The measured first ionization potential of rhodium is 720 kJ/mol.

In the gas phase, tellurium has a first ionization potential of 869 kJ/mol as a free atom.

The first ionization potential of dysprosium is 573 kJ/mol.

For titanium, the first ionization potential is 659 kJ/mol.

What is the first ionization potential of iron? It is 762 kJ/mol.

What is the first ionization potential of gold? It is 890 kJ/mol.

The measured first ionization potential of hafnium is 659 kJ/mol.

The measured first ionization potential of helium is 2372 kJ/mol.

What is the first ionization potential of lutetium? It is 524 kJ/mol.

Neptunium's first ionization potential is 605 kJ/mol.